Simulation summary

| Formula | Symmetry | Case | Functional | Remark | Result | observed |
|---|---|---|---|---|---|---|
| Sr2TiSnO6 | No. 87 | - | HSE03 | - | computed maximum bandgap in the neighbourhood of the Fermi energy 4.154 eV; computed energy gap between occupied and unoccupied states 4.154 eV | - |
| Ge5Si7 | P3m1 | - | revPBE | - | computed maximum bandgap in the neighbourhood of the Fermi energy 0.559 eV; computed energy gap between occupied and unoccupied states 0.559 eV | - |
| InGa3As4 | P-43m | neutral As vacancy, 32-atom cell | TPSS | - | computed maximum bandgap in the neighbourhood of the Fermi energy 0.501 eV; computed energy gap between occupied and unoccupied states 0.000 eV | In0.25Ga0.75As (alloy, F-43m): band gap = 1.18 eV (film, strained on GaAs, optical measurement) |
| KBBF (KBe2BO3F2) | R32 | Ge substituting for B, 1 in 4 | PBE | - | computed maximum bandgap in the neighbourhood of the Fermi energy 3.508 eV; computed energy gap between occupied and unoccupied states 1.024 eV | undoped KBe2BO3F2 (R32): optical gap = 9.7 eV (7 K, lowest) |
| CsRbSiAs2 | No. 46 | Se_As (8-fold site), 1 in every 12 substituted | PBE | - | computed maximum bandgap in the neighbourhood of the Fermi energy 0.915 eV; computed energy gap between occupied and unoccupied states 0.000 eV | - |
| rutile SnO2 | P42/mnm | In substituting for Sn, 1 in 8 | r2SCAN+rVV10 | - | computed maximum bandgap in the neighbourhood of the Fermi energy 1.494 eV; computed energy gap between occupied and unoccupied states 0.000 eV | undoped SnO2 (P42/mnm): band gap = 3.47 eV (298 K) |
| Ge4SSe2Te | No. 6 | - | PBE0@PBE | - | computed maximum bandgap in the neighbourhood of the Fermi energy 1.451 eV; computed energy gap between occupied and unoccupied states 1.451 eV | - |
| LiAsSe2 | No. 12 | - | HSE06@PBE | - | computed maximum bandgap in the neighbourhood of the Fermi energy 0.749 eV; computed energy gap between occupied and unoccupied states 0.749 eV | LiAsSe2 (Cc): band gap = 1.11 eV (powder) |
| W2SSe3 | No. 156 | As_Se (site 2 of 3), 1 in every 12 substituted | rev-vdW-DF2 | - | computed maximum bandgap in the neighbourhood of the Fermi energy 0.755 eV; computed energy gap between occupied and unoccupied states 0.000 eV | - |
| Cu2GaAlO4 | No. 164 | Cu_Ga⁰, 32-atom supercell at -1.2% (0001) epitaxial strain | B3LYP | - | computed maximum bandgap in the neighbourhood of the Fermi energy 1.693 eV; computed energy gap between occupied and unoccupied states 0.981 eV; net magnetic moment of the simulation cell (spin only) 2 Bohr magnetons; maximum site-projected spin moment 0.918 Bohr magnetons | undoped CuAl0.5Ga0.5O2 (alloy, R-3m): band gap = 2.84 eV (optical absorption) |
| InGaAl2N4 | No. 82 | Sn_Al (site 2 of 2), 1 in every 8 substituted | PBE+D3(BJ) | - | computed maximum bandgap in the neighbourhood of the Fermi energy 1.596 eV; computed energy gap between occupied and unoccupied states 0.000 eV | - |
| NaGe2N3 | No. 36 | Si_N (4-fold site), 1 in every 18 substituted | r²SCAN | - | computed maximum bandgap in the neighbourhood of the Fermi energy 1.298 eV; computed energy gap between occupied and unoccupied states 1.298 eV | - |
| Ge3N4 | No. 220 | S_N, 1 in every 16 substituted | optB88-vdW | - | computed maximum bandgap in the neighbourhood of the Fermi energy 1.098 eV; computed energy gap between occupied and unoccupied states 0.000 eV | - |
| In3GaSe2S2 | No. 156 | Pb_Ga, 1-in-4 doping, with -3% equibiaxial strain parallel to (0001) | PBE+D3 | doubtful | computed maximum bandgap in the neighbourhood of the Fermi energy 0.787 eV | - |
| MgZnO2 | No. 156 | Cu_Zn (site 2 of 2), 1 in every 8 substituted | optB88-vdW+U | - | computed maximum bandgap in the neighbourhood of the Fermi energy 1.532 eV; computed energy gap between occupied and unoccupied states 0.000 eV | Mg0.5Zn0.5O (alloy): band gap = 4.5 eV (film, metastable solid solution) |
| half-Heusler ScAuSn | No. 216 | Hf_Sc, 1 in every 8 substituted | r2SCAN+rVV10 | - | computed maximum bandgap in the neighbourhood of the Fermi energy 0.270 eV; computed energy gap between occupied and unoccupied states 0.000 eV | - |
| cubic SrF2 | No. 225 | F_i⁰, 24-atom simulation cell | PBEsol | - | computed maximum bandgap in the neighbourhood of the Fermi energy 6.767 eV; computed energy gap between occupied and unoccupied states 0.000 eV | - |
| low cristobalite (SiO2) | - | O_i⁰, 24-atom simulation cell | HSE06@PBE | - | computed maximum bandgap in the neighbourhood of the Fermi energy 6.795 eV; computed energy gap between occupied and unoccupied states 6.795 eV | undoped SiO2 (hexagonal, P3121): band gap = 8.9 eV (direct) |
| Ga3P2As | P-4m2 | - | HSE06+D3(BJ) | - | computed maximum bandgap in the neighbourhood of the Fermi energy 2.059 eV; computed energy gap between occupied and unoccupied states 2.059 eV | - |
| MgTe | F-43m | Sb substituting for Mg, 6.25% Sb | HSE06+D3(BJ) | - | computed maximum bandgap in the neighbourhood of the Fermi energy 1.800 eV; computed energy gap between occupied and unoccupied states 0.000 eV; net magnetic moment of the simulation cell (spin only) 1 Bohr magnetons; maximum site-projected spin moment 0.277 Bohr magnetons | undoped MgTe (F-43m): band gap = 3.6 eV |
| InGa7As8 | No. 1 | - | PBE+rVV10L | - | computed maximum bandgap in the neighbourhood of the Fermi energy 0.252 eV; computed energy gap between occupied and unoccupied states 0.252 eV | - |
| InGa3O6 | No. 146 | V_In⁰, 40-atom simulation cell | PBE | - | computed maximum bandgap in the neighbourhood of the Fermi energy 1.668 eV; computed energy gap between occupied and unoccupied states 0.000 eV | In0.5Ga1.5O3 (alloy, monoclinic beta-Ga2O3 type (dominant), C2/m): band gap = 4.55 eV (film) |
| In3GaTeSe3 | No. 156 | O_i⁰, 32-atom simulation cell | PBE+D4 | - | computed maximum bandgap in the neighbourhood of the Fermi energy 0.455 eV; computed energy gap between occupied and unoccupied states 0.455 eV | - |
| AcCl3 | No. 176 | Sr_Ac, with 25% strontium | WC | doubtful: the moment doesn't fit the electron count, so bands are partly filled on this k-mesh | computed maximum bandgap in the neighbourhood of the Fermi energy 5.092 eV; computed energy gap between occupied and unoccupied states 0.000 eV | - |